Computed values

1. CeCoSi3 (I4mm): PBEsol bulk modulus 135 GPa
2. HfTiZnIn (P4mm): r2SCAN bulk modulus 107 GPa
3. MnPo (P6_3/mmc): r2SCAN bulk modulus 49 GPa
4. LiZrTiTaC2S2 (R3m): PBEsol bulk modulus 137 GPa
5. ordered Cs0.5Rb0.5LaO2 (P-6m2): r2SCAN bulk modulus 71 GPa
6. FePd4Cu3 (P4/mmm): r2SCAN bulk modulus 176 GPa
7. La3BiO7 (Cmcm): r2SCAN bulk modulus 135 GPa
8. Ti5CO2N2 (R-3m): r2SCAN bulk modulus 252 GPa
9. Mg4Ag2Au3 (C2/m): r2SCAN bulk modulus 87 GPa
10. Cs2NaTaTe4 (I-42m): r2SCAN+rVV10 bulk modulus 15 GPa
11. KF (Fm-3m): PBE+D3 bulk modulus 32 GPa [observed: bulk modulus = 30.22 GPa (298 K, isothermal)]
12. Ba4CaZn (P4/mmm): r2SCAN bulk modulus 12 GPa
13. AgCu2SbS4 (I-42m): PBEsol bulk modulus 75 GPa
14. HgIn2Se3 (C2/m): r2SCAN+rVV10 bulk modulus 18 GPa
15. Ga2Al2N3P (P3m1): PBEsol bulk modulus 149 GPa
16. hexagonal OsB: r2SCAN bulk modulus 374 GPa [observed: bulk modulus = 431 GPa (powder)]